Calculated properties

Formula  Symmetry  Theory  Result  measured
CdBe3S4  I-42m  DFT-HSE06  computed direct band gap 4.10 eV  -
LaCrO4Br  C2/m  DFT-HSE06  computed direct band gap 2.00 eV; computed Eg (with SOC) 1.82 eV  -
Mg3HgS4  P-43m  DFT-HSE06  computed direct band gap 2.99 eV; computed Eg (with SOC) 2.96 eV; density 3.56 g/cc; E_compound − E_competing phases 17 meV/atom  -
LaEuGe2O7  C2  DFT-HSE06  computed direct band gap 3.81 eV  -
LiWBr6  C2/m  DFT-HSE06  computed direct band gap 1.39 eV  -
B2P2N2Br4Cl6  Cmce  DFT-HSE06  computed direct band gap 4.52 eV; computed Eg (with SOC) 4.39 eV  -
TlCl  Cmcm  DFT-HSE06  computed direct band gap 3.06 eV; computed Eg (with SOC) 2.79 eV  TlCl (Pm-3m): smallest direct gap 3.42 eV, band gap 3.2 eV (single crystal, luminescence excitation spectra)
SnB2S4  P2_1/c  DFT-HSE06  computed direct band gap 2.44 eV; computed Eg (with SOC) 2.41 eV; computed direct gap Eg,dir with spin-orbit coupling included 2.41 eV  -
SrLaRu2O6  Pmn2_1  DFT-HSE06  computed direct band gap 0.92 eV  -
CsTlCdTe3  Cc  DFT-HSE06  computed direct band gap 1.34 eV  -
Fr2KEuBr6  Fm-3m  DFT-HSE06  computed direct band gap 1.82 eV  -
Li2Sr8B20O36(B2O5)(OH)2  P-1  DFT-HSE06  computed direct band gap 6.11 eV; computed Eg (with SOC) 6.10 eV  -
AgCd2AlTe4  I-4  DFT-HSE06  computed direct band gap 1.70 eV  -
CaNiPd3O8  R-3m  DFT-HSE06  computed direct band gap 2.92 eV  -
Li6Ti2O7  P-1  DFT-HSE06  computed direct band gap 5.06 eV; computed Eg (with SOC) 4.89 eV  -
KNaMoS4  P2_1/m  DFT-HSE06  computed direct band gap 2.12 eV; computed Eg (with SOC) 2.08 eV  -
NH3BH3  Pmn21  DFT-HSE06  computed direct band gap 7.65 eV; computed Eg (with SOC) 7.43 eV  -
Li2CeAlH8  P-1  DFT-HSE06  computed direct band gap 2.72 eV  -
Cs2CeAg2S4  C2/m  DFT-HSE06  computed direct band gap 1.70 eV; computed Eg (with SOC) 1.32 eV; computed direct gap Eg,dir with spin-orbit coupling included 1.56 eV  -
SrIn(BF4)F2  P1  DFT-HSE06  computed direct band gap 4.48 eV; computed Eg (with SOC) 4.42 eV  -
NaMnCl5  C2/c  DFT-HSE06  computed direct band gap 0.40 eV  -
MgFe2O5  Cmcm  DFT-HSE06  computed direct band gap 1.44 eV  -
Sb2O5  C2/c  r2SCANh  computed direct band gap 2.34 eV; computed Eg (with SOC) 2.32 eV; density 6.74 g/cc; E_compound − E_competing phases -129 meV/atom  density 6.7 g/cm³; Sb2O5 (phase not stated): band gap 3.0 eV (anodic passive film on the metal)
RbYZnS3  Cmcm  DFT-HSE06  computed direct band gap 3.75 eV; computed Eg (with SOC) 3.63 eV  -